- Cu4Au4In (I4/m, tetragonal): r2SCAN elastic constant (C11) 216 GPa, elastic constant (C12) 77.0 GPa, elastic constant (C13) 111 GPa, elastic constant (C33) 133 GPa, elastic constant (C44) 20.1 GPa, elastic constant (C66) 11.8 GPa
- Ba2(C3O3N3)(OCN) (P-1, triclinic): GW (G0W0@r²SCAN) theoretical band gap 6.9 eV
- CaMnOSe (Pca21, orthorhombic): r2SCAN quadrupole coupling size (Mn) 59.2 MHz, highest NQR line (Mn) 17.5 MHz, field gradient Vzz (O) -2.45 ×10²¹ V/m², field gradient's asymmetry (O) 0.54, quadrupole coupling size (O) 1.52 MHz, highest NQR line (O) 0.433 MHz
- V2CrGe (001) surface (P42/mmc, tetragonal), outermost layer half a plane of Cr, subsurface V2Ge: r2SCAN work function 4.0 eV
- CuGa3P2Se2 (P-4m2, tetragonal): HSE06 + spin-orbit coupling undoped Seebeck coefficient (a, 900 K) -512 μV/K, undoped Seebeck coefficient (c, 900 K) -708 μV/K
- Ag8SiS6 (Pna21): r2SCAN (remark: it relaxed far from the starting structure) lattice constant a 15.084 Å, lattice constant b 7.463 Å, lattice constant c 10.571 Å; vs experiment: a = 15.024, b = 7.428, c = 10.533 Å (diffraction, on the paper's own axes)
- CaMg15In4 (P4/mmm, tetragonal): r2SCAN states at the Fermi level 0.45 per eV per atom
- Ni2PdF6 (P-31m, trigonal): r²SCAN+U site moments (Ni) 1.73 μB, site moments (Pd) -1.43 μB
- RbGaAs (C2/m, monoclinic): r²SCAN+rVV10 mean Bader basin volume (Rb) 29.2 Å³, mean Bader basin volume (Ga) 20.5 Å³, mean Bader basin volume (As) 35.6 Å³
- Sc2S2BrI (Pmm2, orthorhombic): r²SCAN+D3(BJ) hole mass (harmonic mean over directions) 0.481 m_e
- In3Al2Sb3As2 (R3m, rhombohedral), pressurized to 1.5 GPa: LDA theoretical band gap 0.0 eV
- Zn4HgS2Te3 (Cm, monoclinic): WC hole mass (harmonic mean over directions) 0.408 m_e